Computed values

RuPt₂Al₄ (No. 166) (ε_[0001] = +2%, uniaxial) was studied in HSE12s+SOC, where its calculated Eg equals 0.00 eV.
AuGaI₄ (No. 82) was studied in r²SCAN+rVV10, where its formation enthalpy equals -0.34 eV/atom.
Within DFT-r2SCAN, Sr₂RhPtZn (No. 44) is found to have an electric field gradient Vzz at Sr of -6.25 ×10²¹ V/m², an asymmetry parameter η of the Sr EFG tensor of 0.91, an absolute value of the nuclear quadrupole coupling constant of strontium of 46.1 MHz, a highest ν_NQR(Sr) of 7.14 MHz, an electric field gradient Vzz at Rh of -12.0 ×10²¹ V/m² and an asymmetry parameter η of the Rh EFG tensor of 0.51.
Cs2US2Br4 (C2/m) was studied in r²SCAN+rVV10, where its energy above the hull (EAH) equals 113 meV/atom, its cohesive energy (E_coh) equals 3.79 eV/atom, its mass per unit volume equals 4.81 g cm⁻³ and its E_form (SOC) equals -1.626 eV/atom.
LaCu₂Al₄ (No. 62) was studied in DFT-r2SCAN, where its formation enthalpy equals -0.43 eV/atom.
Within DFT-HSE06, wurtzite cadmium monosulfide (No. 186) (ε_[11̄00] = -1.5%, uniaxial) is found to have a calculated Eg of 1.94 eV. Experimentally, unstrained CdS (greenockite, P63mc) has a band gap of 2.4 eV.
Within r²SCAN+rVV10, K₂ReI₂Cl₄ (No. 139) is found to have a mean atomic volume of 30.6 A^3/atom.
Ta₃Si on an a-Al₂O₃ substrate was studied in r²SCAN with HSE06 band edges (remark: a learned potential made the glass; doubtful), where its Schottky barrier Φp equals 4.454 eV.
the GaSb/In₀.₃₇₅Al₀.₆₂₅As₀.₄₃₇₅Sb₀.₅₆₂₅ heterojunction (substrate: GaSb(001)) was studied in HSE06 with spin–orbit coupling, where its band offset CBM(In₀.₃₇₅Al₀.₆₂₅As₀.₄₃₇₅Sb₀.₅₆₂₅) − CBM(GaSb) equals 0.115 eV, its band offset VBM(GaSb) − VBM(In₀.₃₇₅Al₀.₆₂₅As₀.₄₃₇₅Sb₀.₅₆₂₅) equals 0.502 eV, its calculated band gap of GaSb equals 0.589 eV and its calculated band gap of In₀.₃₇₅Al₀.₆₂₅As₀.₄₃₇₅Sb₀.₅₆₂₅ equals 1.206 eV.
Within r²SCAN+rVV10, AgBiNpS₄ (No. 74) is found to have an absolute value of the spin moment μS at the Np site (SOC included) of 2.79 μB.
KCa(CO3)F (P-6m2) was studied in DFT-r2SCAN (remark: signs depend on the cell's orientation), where its SHG coefficient d22 equals 2.33 pm/V.
Ag₂Sc₂ZrS₆ (No. 162) was studied in DFT-r2SCAN, where its mean vibrational wavenumber of the Ag sublattice equals 57 cm^-1, its mean vibrational wavenumber of the Sc sublattice equals 211 cm^-1, its mean vibrational wavenumber of the Zr sublattice equals 151 cm^-1 and its mean vibrational wavenumber of the S sublattice equals 237 cm^-1.
MnGeF₆ (No. 225) was studied in r²SCAN+U, where its absolute value of the nuclear quadrupole coupling constant of germanium equals 0.033 MHz, its highest ν_NQR(Ge) equals 0.005 MHz, its electric field gradient Vzz at F equals 16.7 ×10²¹ V/m² and its asymmetry parameter η of the F EFG tensor equals 0.00.
Within WC, post-perovskite MgGeO3 (Cmcm) is found to have a calculated Eg of 2.87 eV. Experiment gives MgGeO3 (Pbca) an optical gap of 5.68 eV (polycrystal, 295 K, diffuse reflectance).
Within HSE06+D3, ordered Ga₀.₇₅Al₀.₂₅Te₀.₂₅Se₀.₇₅ (No. 156) (at 2 GPa) is found to have a ΔV/V0 of -6.957 %.
BiAlRhO6 (P-31c) was studied in DFT-r2SCAN, where its average on-site force constant of Bi equals 250 N/m, its average on-site force constant of Al equals 264 N/m, its average on-site force constant of Rh equals 598 N/m and its average on-site force constant of O equals 206 N/m.